DFT results

[r²SCAN] NiPt3Mn4 (space group P4/mmm), in the unit cell of Mn4Co3Ni: lowest ω_opt(Γ) (< 0 if imaginary) = 93.08 cm^-1
[r²SCAN] Mg2SeO3F2 (space group Pnma), 600 K: cutoff frequency for 50% of the phonon heat transport = 72 cm^-1, cutoff frequency for 90% of the phonon heat transport = 254 cm^-1
[r²SCAN] TiVB2 (space group Pmc21), 1 + 1 superlattice: mean separation ⟨d⟩ between vanadium and its 7 closest neighbors = 2.306 Å
[r²SCAN] Ti5Zn2In (space group I4/mmm): bulk modulus K = 110 GPa
[HSE] diamond-cubic Ge (space group Fd-3m), Bi on Ge's site next to a vacancy of Ge (remark: another spin is within 0.1 eV): magnetic moment (q = -1) = 2 Bohr magnetons
[r²SCAN] ScNb5Ru6 (space group P2/m), 99Ru Mössbauer spectrum: mean IS (vs. metallic Ru) = 0.02 mm/s
[PET-OMat-S (machine-learned potential)] ZnCo4Sc (space group F-43m), +4.5% [111] uniaxial strain: average volume per atom = 13.2 A^3/atom
[r2SCAN+U, with HSE06's ε∞] cubic nickel monoxide: low-frequency dielectric constant = 11.8; vs lab value: static permittivity = 11.9 (cubic)
[r²SCAN] Cs4PoO5 (space group I4): calculated electronic band gap = 1.64 eV
[r²SCAN] Pd2CaAs2 (space group I4/mmm): ΔEf = -0.80 eV/atom
[r2SCAN+rVV10] C13H13N3O6 (space group P-1): minimum hydrogen–nitrogen bond distance d_min = 1.03 Å, minimum carbon–hydrogen bond distance d_min = 1.08 Å, minimum carbon–oxygen bond distance d_min = 1.22 Å, minimum oxygen–nitrogen bond distance d_min = 1.22 Å, nearest-neighbour C–C distance = 1.38 Å
[r²SCAN] Rb2GaH5 (space group I4mm), on the lattice of Rb2AuH5: calculated electronic band gap = 1.47 eV
[HSE] CuAu3 (space group Pm-3m), uniaxial strain ∥ [111]: -4.5%, transverse dimensions constant: ΔE vs. the undeformed cell = 21.65 meV per atom, uniaxial stress (+ tensile, − compressive) = -10.78 GPa
[HSE] PaV3O6 (space group R3): calculated minimum direct energy gap = 1.58 eV, calculated energy gap including spin-orbit interaction = 1.57 eV
[r²SCAN] Na3MnH8 (space group I-42m): Pugh's ratio B/G = 1.71, longitudinal speed of sound = 5.78 km s⁻¹, shear-wave speed cs = 3.31 km s⁻¹, average sound velocity = 3.68 km s⁻¹, Debye temperature (ΘD) = 531 K, minimum lattice thermal conductivity = 1.6 W m⁻¹ K⁻¹
[r2SCAN+D4] cubic aluminium arsenide: bulk modulus K = 78 GPa; vs lab value: bulk modulus = 74 GPa (X-ray diffraction in a diamond anvil cell)